Simulation summary

DFT (r2SCAN) run on Ti₂TeS₂ (space group #11) finished: elastic tensor component C44 = 43.7 GPa, elastic tensor component C55 = 20.3 GPa, elastic tensor component C66 = 32.6 GPa, elastic tensor component C15 = 1.2 GPa, elastic tensor component C25 = 4.4 GPa, elastic tensor component C35 = 15.6 GPa
r²SCAN+U run on Cr2ReO6 (space group P42/mnm) finished: on-site magnetic moment m_Cr = 2.44 μB, on-site magnetic moment m_Re = 0.57 μB [lab value: ordered moment = 1.63 μB (for Cr, 2 K, neutron powder diffraction), ordered moment = 0.26 μB (for Re, 2 K, neutron powder diffraction)]
DFT-PBEsol run on Hf4ZnInC2 (space group P-6m2), neutral Hf-on-Zn antisite, 32-atom cell finished: mean density of states in a window of roughly ±0.4 eV centred on EF = 0.385 states/eV per atom
DFT-PBEsol run on BaPtCdGa₂ (space group #119) finished: mean density of states in a window of roughly ±0.2 eV centred on EF = 0.669 states/eV per atom